First-principles data

r2SCAN+rVV10 run on FrLuTe4 (P4/nbm) finished: electric field gradient Vzz at Fr = -17.5 ×10²¹ V/m², (Vxx − Vyy)/Vzz at the Fr site = 0.00, electric field gradient Vzz at Lu = 5.04 ×10²¹ V/m², (Vxx − Vyy)/Vzz at the Lu site = 0.00, absolute value of the nuclear quadrupole coupling constant of lutetium = 426 MHz, highest NQR transition frequency for Lu = 91.2 MHz
r2SCAN+rVV10 run on hexagonal Na3Bi (P63/mmc) finished: distance to the convex hull = 0.0 meV atom⁻¹, energy of cohesion = 1.98 eV per atom, calculated density = 3.81 g cm⁻³, formation energy per atom including spin-orbit coupling = -0.485 eV per atom; vs lab value: density 3.7 g/cm³ (hexagonal, calculated density), formation enthalpy -180 kJ/mol, or -0.46 eV/atom (powder, experimental enthalpy quoted from thermochemical tables)
r2SCAN with HSE06 band edges run on lead titanium oxide PbTi2O6 (#12), oxygen self-interstitial finished: (+/0) donor level above the valence band = 1.84 eV, (+/0) donor level below the conduction band = 0.39 eV
SCAN run on dititanium carbide (#164) finished: density of states within about 0.2 eV of the Fermi energy = 0.717 states/eV per atom, average Fermi velocity = 2.683 10⁵ m/s
r2SCAN run on MnCoAl2 (P4/mmm) finished: average Mn Bader charge = -1.11 e, average Co Bader charge = -1.84 e, average Al Bader charge = 1.47 e
r2SCAN+rVV10 run on Sc6SbSe5 (#12) finished: G = 46 GPa, Young's modulus = 116 GPa
r2SCAN+SOC run on cesium calcium hydride Cs3Ca2H7 (#65) finished: r2SCAN band gap with spin-orbit coupling = 3.18 eV
r2SCAN+rVV10 run on C6H4BO2Cl (#15) finished: B0 = 12 GPa
r2SCAN+rVV10 run on P3121 AlPO4 (0001) on a P63/mmc MoTe2 (0001) substrate finished: work of separation = 0.389 J m⁻², shortest film–substrate distance = 2.83 Å, interface dipole Δ = 0.908 eV
r2SCAN0+SOC run on Cd4HgSeTe4 (I-4) finished: calculated Eg = 1.78 eV
r2SCAN+rVV10 with HSE06 band edges run on Fm-3m SnTe (110)/I4/mmm Sr2ZnN2 (001) heterointerface, fit 2 finished: valence band discontinuity ΔEv (positive if higher in SnTe) = 0.267 eV, conduction band discontinuity ΔEc (positive if higher in SnTe) = -1.10 eV
r2SCAN+rVV10 run on non-crystalline Zn28.9Sn10.1Ga4.8O56.2 (remark: a learned potential made the glass) finished: mass density (ρ) = 5.913 g cm⁻³, Young's modulus = 107 GPa, average coordination number of the cations = 4.72, average bond length = 2.008 Å, formation energy per atom = -1.68 eV per atom
HSE06 run on Cu3Ir intermetallic (#139) finished: calculated Eg = 0.00 eV
r2SCAN+rVV10 and r2SCAN run on In4SiS4 (Cc) (remark: signs depend on the cell's orientation) finished: piezoelectric constant e11 = -0.36 C/m2, piezoelectric constant e12 = 0.04 C/m2, piezoelectric constant e13 = 0.05 C/m2, piezoelectric constant e15 = -0.40 C/m2, piezoelectric constant e24 = -0.25 C/m2, piezoelectric constant e26 = -0.06 C/m2
r2SCAN run on Ta3Nb4W2 intermetallic (#12) finished: average volume of tantalum atoms by Bader partitioning = 17.3 Å3, average volume of niobium atoms by Bader partitioning = 16.7 Å3, average volume of tungsten atoms by Bader partitioning = 19.3 Å3
derived from a search for surface states (r2SCAN) run on AlZn2O2N (#36) (remark: may differ on a face or cut of like energy) finished: semi-local surface gap normalised to the bulk value, Eg,surf/Eg,bulk = 83 %